First-principles data

According to HSE06+D3, cubic gallium antimonide has a volume of 28 Å³ per atom.
Measurements on Sr2Cu2TeO6Br2 (P21/c) find a volume of 17.55 Å³/atom (291 K, diffraction). At the r2SCAN meta-GGA level, Sr₂Cu₂TeO₆Br₂ (space group P2₁/c) shows a volume of 18 Å³ per atom.
At the TPSS level, Mg₆GeO₈ (space group Fm-3m) (under 12 GPa) shows a volume of 9 Å³ per atom.
As measured, Y2O3 (Ia-3) has a volume of 15.07 Å³/atom (298 K, diffraction). At the r2SCAN, at 300 K with vibrations level, C-type yttrium oxide shows a volume of 15 Å³ per atom.
At the r2SCAN meta-GGA level, Na₂CeSbS₄ (space group P2/m) shows a volume of 24 Å³ per atom.
At the r2SCAN meta-GGA level, RaTi(PO₄)₂ (space group C2/m) shows a volume of 14 Å³ per atom.
According to HSE06 hybrid DFT, Ni₅AuSn₆ (space group R-3) ((0001) in-plane biaxial strain of -2.25%) has a volume of 18 Å³ per atom.
According to DFT (PBEsol), FeRh₃Al₂ (space group P4/mmm) (+1.5% [100] uniaxial strain) has a volume of 13 Å³ per atom.
According to GFN1-xTB (tight binding), Nb₈Re (space group I4/mmm) has a volume of 18 Å³ per atom.
According to r2SCAN meta-GGA, Nb₂VFe (space group P4/mmm) has a volume of 15 Å³ per atom.
According to r2SCAN meta-GGA, TiMnRh₂ (space group P4/mmm) has a volume of 14 Å³ per atom.
At the DFT (PBEsol) level, Sr₂CuInO₃S (space group P4/nmm) ((001) in-plane biaxial strain of +1.6%) shows a volume of 16 Å³ per atom.
Experimentally, As2Se3 (P21/c) has a volume of 25.62 Å³/atom (diffraction). At the PBEsol+D3(BJ) level, As2Se3 (space group P-3m1) shows a volume of 22 Å³ per atom.
According to r2SCAN meta-GGA, Mg3Ag6Zn (space group P21/m) has a volume of 17 Å³ per atom.
According to r2SCAN meta-GGA, RbKAgSb (space group Ama2) has a volume of 36 Å³ per atom.
Measurements on ZrGeO4 (I41/a) find a volume of 10.41 Å³/atom (diffraction). According to DFT (PBEsol), zirconium germanate (space group P2₁/c) has a volume of 11 Å³ per atom.